DFT results

AcOsSi$_2$ (space group P2$_1$/m, monoclinic); r2SCAN; ħω_p: 3.27 eV; rms band velocity at the Fermi level: 4.58 ×10⁵ m/s; resistivity–mean free path product (ρλ): 23.1 ×10⁻¹⁶ Ω m²; lowest Drude plasma frequency: 2.87 eV; ω$_p$,max: 3.63 eV; product of bulk resistivity and mean free path (ρ$_{0λ}$) along the optimal axis: 20.5 ×10⁻¹⁶ Ω m²
PaGeO$_4$Br (space group C2/m, monoclinic); r2SCAN+SOC; spin-splitting energy ΔE (VB): 0.00 meV; VB spin-splitting coefficient α: 0.00 eV Å; conduction-band spin splitting Δ$_c$: 0.00 meV; spin-splitting coefficient α$_{CB}$: 0.00 eV Å
Li$_2$NiO$_2$ (space group R-3m, rhombohedral); r2SCAN+U+rVV10; bulk modulus B: 117 GPa
cubic BN(110) on top of tetragonal HfO$_2$(101), fit 3; r2SCAN+rVV10 with HSE06 band edges; valence band offset of BN with respect to HfO$_2$: 1.02 eV; conduction band offset of BN with respect to HfO$_2$: 0.508 eV
LiMnPuO$_6$ (space group P-31c, trigonal); r2SCAN; size of the spin moment per manganese atom with spin-orbit interaction included: 2.40 μ_B; size of the spin moment per plutonium atom with spin-orbit interaction included: 1.17 μ_B; net spin magnetisation including spin-orbit coupling: 3.94 μB per formula unit
ZrAl$_2$B$_6$ (space group P6/mmm, hexagonal); r2SCAN; volume-normalized absorption cross section of a small nanosphere in water (400–700 nm): 15 μm²/μm³; volume-normalized absorption cross section of a small nanosphere in water (700–1350 nm): 6.3 μm²/μm³
ordered AgInTe$_{0.5}$S$_{1.5}$ (space group C2, monoclinic); r2SCAN+rVV10 and r2SCAN (remark: signs depend on the cell's orientation); piezoelectric stress constant (e$_{14}$): 0.03 C/m²; piezoelectric stress constant (e$_{16}$): -0.24 C/m²; piezoelectric stress constant (e$_{21}$): -0.32 C/m²; piezoelectric stress constant (e$_{22}$): -0.09 C/m²; piezoelectric stress constant (e$_{23}$): 0.16 C/m²; piezoelectric stress constant (e$_{25}$): 0.15 C/m²
BiSb7Te12 (space group C2/m); r2SCAN+rVV10; density: 6.50 g/cm³; E$_{hull}$ (compound itself excluded from the hull): -3 meV/atom; cohesive energy: 2.76 eV/atom
Rb$_2$Ag$_2$HfTe$_4$ (space group C222, orthorhombic); r2SCAN+rVV10; 11 component of the elastic stiffness tensor in Voigt notation: 43.1 GPa; 12 component of the elastic stiffness tensor in Voigt notation: 14.9 GPa; 13 component of the elastic stiffness tensor in Voigt notation: 12.7 GPa; 22 component of the elastic stiffness tensor in Voigt notation: 35.9 GPa; 23 component of the elastic stiffness tensor in Voigt notation: 14.9 GPa; 33 component of the elastic stiffness tensor in Voigt notation: 44.1 GPa
LiSrScCl$_6$ (space group P-31c, trigonal); r2SCAN+rVV10; energy above the convex hull: 16 meV/atom; cohesive energy: 4.29 eV/atom; density: 2.59 g/cm³
KBi4F13 (space group I-4), K on Bi's site, in the growth that favours it most; r2SCAN with HSE06 band edges (remark: further charges may be stable); formation energy for E$_F$ in the middle of the band gap: -2.24 eV
amorphous O-La (40 at.% La, balance O), Ce replacing La (CeLa), site-to-site average; HSE06 (remark: this method missed its lab check; a learned potential made the glass); vertical transition level (+1 → 0) relative to the valence band maximum: 4.06 eV; unrelaxed charge transition level, energy below E$_{CBM}$, +1 → 0 in the +1 geometry: 0.70 eV; vertical transition level (0 → +1) relative to the valence band maximum: 1.32 eV; unrelaxed charge transition level, energy below E$_{CBM}$, 0 → +1 in the 0 geometry: 3.44 eV
TiAl(101)–bixbyite-type Sc$_2$O$_3$(110) interface; r2SCAN+rVV10; interfacial distance: 1.27 Å
B2 LuZn (space group Pm-3m, cubic); r2SCAN; volume: 20.8 Å3/atom [observed: volume = 21.27 Å³/atom (diffraction)]
K$_2$HgSi$_4$O$_{10}$ (space group P-1, triclinic); r2SCAN; formation energy from the elements: -2.58 eV/atom
Cs$_3$SrAg$_2$(SCN)$_7$ (space group I-42m, tetragonal); r2SCAN; energy above the convex hull: 138 meV/atom; cohesive energy: 4.69 eV/atom; density: 2.96 g/cm³
Sr$_3$Al$_2$TiO$_8$ (space group P-3m1, trigonal); r2SCAN; m*$_{DOS}$ (electrons): 12 m₀; N$_c$ at 300 K: 1e+21 per cm³; energy separation between the two lowest conduction bands: 0.00 eV; m$_h$*: 4.7 m₀; hole DOS mass m$_{dh}$: 6.9 m₀; valence-band effective DOS at 300 K: 4.6e+20 per cm³
D019 Fe3Ga (space group P63/mmc), (10-10) surface, 4.4 Å film; r2SCAN; total magnetic moment per atom: 1.90 Bohr magnetons per atom
chalcopyrite ZnSnN$_2$; r2SCAN; Zn-projected ⟨ω$_{ph}$⟩: 177 cm⁻¹; Sn-projected ⟨ω$_{ph}$⟩: 188 cm⁻¹; N-projected ⟨ω$_{ph}$⟩: 533 cm⁻¹
Ag(111)–FeB-type TiSi(001) interface; r2SCAN+rVV10; W$_{sep}$: 2.10 J/m^2; work of adhesion W$_{ad}$ (at most 2γ_metal): 2.10 J/m^2; contact angle θ: 46 deg; interfacial distance: 2.07 Å
InAl4BAs6 (space group P3m1); PBEsol; volume: 22.2 Å3/atom
Sc$_8$Ag$_2$In (space group C2/m, monoclinic); r2SCAN; distance between the nearest scandium and silver atoms: 2.74 Å; distance between the nearest scandium and indium atoms: 3.03 Å
PbSc$_2$S$_4$ (space group R-3m, rhombohedral); sX-LDA; computed band gap: 1.38 eV
GaPO$_2$S$_2$ (space group C2, monoclinic); r2SCAN (remark: has imaginary modes); most negative phonon frequency: -39 cm⁻¹; frequency of the highest phonon mode: 1093 cm⁻¹; highest zone-center longitudinal optical phonon frequency: 1091 cm⁻¹